Computed values

Be3Cr in No. 221 by r2SCAN, harmonic, at constant volume => r²SCAN-calculated harmonic lattice heat capacity Cv at 298 K 65.2 J/(mol K)
Fe8Rh3Pd in Immm by r2SCAN, harmonic, at constant volume => r²SCAN-calculated harmonic lattice heat capacity Cv at 298 K 276 J/(mol K)
Al28MgO42 in No. 143 by r2SCAN, harmonic, at constant volume => r²SCAN-calculated harmonic lattice heat capacity Cv at 298 K 1129 J/(mol K)
BP in No. 186 by r2SCAN, harmonic, at constant volume => r²SCAN-calculated harmonic lattice heat capacity Cv at 298 K 28.8 J/(mol K); vs measured: BP (F-43m): heat capacity 31.34 J/(mol K) (300 K, handbook value)